## monoclinic Sr2Ca2Mn3FeO12 (Pm)
r2SCAN+U results
E_above_hull: 40 meV atom⁻¹
density of states at the Fermi level: 0.06 per eV per atom
unenhanced Sommerfeld coefficient γ: 2.8 mJ/(mol K²)
density ρ: 5.13 g cm⁻³

## hexagonal BiSc4N3 (P6_3/mmc)
r2SCAN meta-GGA results
E_above_hull: 129 meV atom⁻¹
cohesion energy: 5.81 eV atom⁻¹
density of states at the Fermi level: 0.32 per eV per atom
unenhanced Sommerfeld coefficient γ: 6.08 mJ/(mol K²)
density ρ: 6.21 g cm⁻³
SOC-corrected formation energy: -1.709 eV atom⁻¹

## FeSi-type ruthenium monosilicide (RuSi) (P2_13)
r2SCAN meta-GGA results
Cv (T = 50 K): 5.0 J/(mol K)
Cv (T = 100 K): 18.8 J/(mol K)
Cv (T = 200 K): 36.2 J/(mol K)
Cv (T = 298 K): 42.8 J/(mol K)
Cv (T = 600 K): 48.0 J/(mol K)
Cv (T = 1000 K): 49.2 J/(mol K)

## orthorhombic TiVO4 (Pmma), (1 0 0) surface plane, film thickness 3.8 Å
PBEsol+DMFT results
Sommerfeld coefficient γ: 38.988 mJ/(mol K²)

## orthorhombic HfTiV2Si4 (Pmmm)
PBEsol+DMFT results
Sommerfeld coefficient γ: 16.040 mJ/(mol K²)

## cubic LiErPdSn (F-43m)
a learned potential, quasi-harmonic to first order, at constant pressure, on a structure that the potential relaxed and DFT didn't results
Cp at 300 K (MLIP): 94.8 J/(mol K)

## NiIrPt2 (R3m)
r2SCAN meta-GGA results
E_above_hull: 83 meV atom⁻¹
cohesion energy: 5.79 eV atom⁻¹
density of states at the Fermi level: 0.99 per eV per atom
unenhanced Sommerfeld coefficient γ: 9.28 mJ/(mol K²)
density ρ: 18.93 g cm⁻³
SOC-corrected formation energy: -0.009 eV atom⁻¹

## tetragonal HgAlTe2 (I4/mcm)
r2SCAN+rVV10 results
E_above_hull: 90 meV atom⁻¹
cohesion energy: 2.68 eV atom⁻¹
density of states at the Fermi level: 0.27 per eV per atom
unenhanced Sommerfeld coefficient γ: 2.52 mJ/(mol K²)
density ρ: 6.74 g cm⁻³
SOC-corrected formation energy: -0.295 eV atom⁻¹

## rhombohedral TaVC2 (R-3m)
r2SCAN meta-GGA results
entropy of lattice vibrations at 50 K: 3.6 J/(mol K)
entropy of lattice vibrations at 100 K: 17.2 J/(mol K)
entropy of lattice vibrations at 200 K: 46.0 J/(mol K)
entropy of lattice vibrations at 298 K: 71.6 J/(mol K)
entropy of lattice vibrations at 600 K: 129.2 J/(mol K)
entropy of lattice vibrations at 1000 K: 177.2 J/(mol K)

## monoclinic Mn8Fe3N8 (C2/m)
r2SCAN meta-GGA results
E_above_hull: 78 meV atom⁻¹
cohesion energy: 4.53 eV atom⁻¹
density of states at the Fermi level: 0.27 per eV per atom
unenhanced Sommerfeld coefficient γ: 12.0 mJ/(mol K²)
density ρ: 6.25 g cm⁻³

## orthorhombic YNiGe3 (Cmmm)
r2SCAN meta-GGA results
E_above_hull: 0.0 meV atom⁻¹
cohesion energy: 4.69 eV atom⁻¹
density of states at the Fermi level: 0.25 per eV per atom
unenhanced Sommerfeld coefficient γ: 2.95 mJ/(mol K²)
density ρ: 6.80 g cm⁻³
experimental value: Sommerfeld coefficient = 3.6 mJ/(mol K²) (from the heat capacity, on a single crystal)

## tetragonal CsW2O6 (I4_1/amd)
r2SCAN+U results
E_above_hull: 9 meV atom⁻¹
density of states at the Fermi level: 0.06 per eV per atom
unenhanced Sommerfeld coefficient γ: 1.26 mJ/(mol K²)
density ρ: 7.17 g cm⁻³

## tetragonal SnTe3 (P4/mmm)
DFT (PBEsol) results
absolute entropy at 298.15 K: 201.28 J/(mol K)

## orthorhombic La3CoSn7 (Amm2)
r2SCAN meta-GGA results
E_above_hull: 7 meV atom⁻¹
cohesion energy: 4.18 eV atom⁻¹
density of states at the Fermi level: 0.39 per eV per atom
unenhanced Sommerfeld coefficient γ: 10.1 mJ/(mol K²)
density ρ: 7.38 g cm⁻³
SOC-corrected formation energy: -0.600 eV atom⁻¹

## tetragonal CrNi9Ga2 (P4/mmm)
r2SCAN meta-GGA results
E_above_hull: 4 meV atom⁻¹
cohesion energy: 4.44 eV atom⁻¹
density of states at the Fermi level: 0.83 per eV per atom
unenhanced Sommerfeld coefficient γ: 23.5 mJ/(mol K²)
density ρ: 9.07 g cm⁻³

## monoclinic Rb3Ba2CeO6 (C2/m)
r2SCAN meta-GGA results
E_above_hull: 44 meV atom⁻¹
cohesion energy: 4.63 eV atom⁻¹
density of states at the Fermi level: 0.81 per eV per atom
unenhanced Sommerfeld coefficient γ: 23.0 mJ/(mol K²)
density ρ: 5.13 g cm⁻³

## monoclinic Ba5SnTe6 (C2/m)
r2SCAN+rVV10 results
entropy of lattice vibrations at 50 K: 137 J/(mol K)
entropy of lattice vibrations at 100 K: 301 J/(mol K)
entropy of lattice vibrations at 200 K: 496 J/(mol K)
entropy of lattice vibrations at 298 K: 612 J/(mol K)
entropy of lattice vibrations at 600 K: 820 J/(mol K)
entropy of lattice vibrations at 1000 K: 973 J/(mol K)

## orthorhombic HfCuGaAl (Pmmm)
r2SCAN meta-GGA results
E_above_hull: 53 meV atom⁻¹
cohesion energy: 4.57 eV atom⁻¹
density of states at the Fermi level: 0.30 per eV per atom
unenhanced Sommerfeld coefficient γ: 2.80 mJ/(mol K²)
density ρ: 8.96 g cm⁻³
SOC-corrected formation energy: -0.398 eV atom⁻¹

## trigonal Zr6O (P-31m)
r2SCAN meta-GGA results
Cv (T = 50 K): 45.5 J/(mol K)
Cv (T = 100 K): 105.7 J/(mol K)
Cv (T = 200 K): 148.4 J/(mol K)
Cv (T = 298 K): 161.7 J/(mol K)
Cv (T = 600 K): 170.8 J/(mol K)
Cv (T = 1000 K): 173.6 J/(mol K)

## GaBAsSb (Pmm2)
PET-OMAD-S (machine-learned potential) results
frequency of the lowest Γ-point optical mode (negative values denote imaginary frequencies): 93.36 cm⁻¹
average linear thermal expansion coefficient at 300 K: 7.150 ppm/K
average Grüneisen parameter at 300 K: 0.949
molar heat capacity at constant pressure and 300 K: 86.64 J/(mol K)
absolute entropy at 298.15 K: 110.28 J/(mol K)

## rhombohedral Y4Ni3ZrO14 (R-3m)
r2SCAN+U, harmonic, at constant volume results
CV at 298 K (harmonic, r²SCAN+U): 414 J/(mol K)

## tetragonal Ta2V (I4/mmm)
r2SCAN meta-GGA results
frequency of the lowest Γ-point optical mode (negative values denote imaginary frequencies): 136.5 cm⁻¹
average linear thermal expansion coefficient at 300 K: 7.133 ppm/K
average Grüneisen parameter at 300 K: 1.697
molar heat capacity at constant pressure and 300 K: 75.57 J/(mol K)
absolute entropy at 298.15 K: 113.79 J/(mol K)

## L12 ZrRh3
PBEsol+DMFT results
Sommerfeld coefficient γ: 8.904 mJ/(mol K²)

## monoclinic Sc2WO5 (C2/m)
PET-MAD, harmonic, on a structure that the potential relaxed and DFT didn't results
MLIP ratio of the top to the bottom of the first phonon gap (1 if gapless): 1.02
MLIP zero-point energy E_ZPE: 67.6 meV atom⁻¹
vibrational contribution to the entropy at T = 298 K (ML potential): 139.2 J/(mol K)

## trigonal SrAg2S2 (P-3m1)
r2SCAN meta-GGA results
frequency of the lowest Γ-point optical mode (negative values denote imaginary frequencies): 63.94 cm⁻¹
average linear thermal expansion coefficient at 300 K: 20.60 ppm/K
linear thermal expansivity normal to the c-axis at 300 K: 21.18 ppm/K
linear expansion coefficient α∥c at 300 K: 19.43 ppm/K
average Grüneisen parameter at 300 K: 2.102
molar heat capacity at constant pressure and 300 K: 123.95 J/(mol K)

## Ag3Sc3SnSe8 (R-3m)
r2SCAN meta-GGA results
E_above_hull: 41 meV atom⁻¹
cohesion energy: 4.02 eV atom⁻¹
density of states at the Fermi level: 0.03 per eV per atom
unenhanced Sommerfeld coefficient γ: 1.1 mJ/(mol K²)
density ρ: 5.72 g cm⁻³
SOC-corrected formation energy: -1.073 eV atom⁻¹

## tetragonal MgZn2Ga2 (I4/mmm)
r2SCAN meta-GGA results
E_above_hull: 46 meV atom⁻¹
cohesion energy: 2.12 eV atom⁻¹
density of states at the Fermi level: 0.23 per eV per atom
unenhanced Sommerfeld coefficient γ: 2.75 mJ/(mol K²)
density ρ: 5.60 g cm⁻³

## hexagonal Ca6FeN5 (P6_3/mcm)
r2SCAN meta-GGA results
Cv (T = 50 K): 36 J/(mol K)
Cv (T = 100 K): 118 J/(mol K)
Cv (T = 200 K): 212 J/(mol K)
Cv (T = 298 K): 251 J/(mol K)
Cv (T = 600 K): 284 J/(mol K)
Cv (T = 1000 K): 294 J/(mol K)

## cubic MgS2 (Pa-3)
harmonic phonons in HSE06 (as a correction to r2SCAN's) results
HSE06 ratio of the top to the bottom of the first phonon gap (1 if gapless): 1.45
zero-point vibrational energy calculated with HSE06: 46.9 meV atom⁻¹
S_vib (298 K, HSE06): 72.9 J/(mol K)
isochoric phonon heat capacity at 298 K (harmonic, HSE06 hybrid functional): 65.4 J/(mol K)

## orthorhombic Zr6Au5In (Immm)
r2SCAN meta-GGA results
E_above_hull: 65 meV atom⁻¹
cohesion energy: 4.98 eV atom⁻¹
density of states at the Fermi level: 0.80 per eV per atom
unenhanced Sommerfeld coefficient γ: 22.6 mJ/(mol K²)
density ρ: 11.4 g cm⁻³
SOC-corrected formation energy: -0.540 eV atom⁻¹

## monoclinic Y8Co5 (P2_1/c)
r2SCAN meta-GGA results
E_above_hull: 42 meV atom⁻¹
cohesion energy: 4.40 eV atom⁻¹
density of states at the Fermi level: 0.76 per eV per atom
unenhanced Sommerfeld coefficient γ: 23.3 mJ/(mol K²)
density ρ: 5.38 g cm⁻³

## tetragonal TiFeCoSi (P4_222)
PBEsol+DMFT results
Sommerfeld coefficient γ: 15.356 mJ/(mol K²)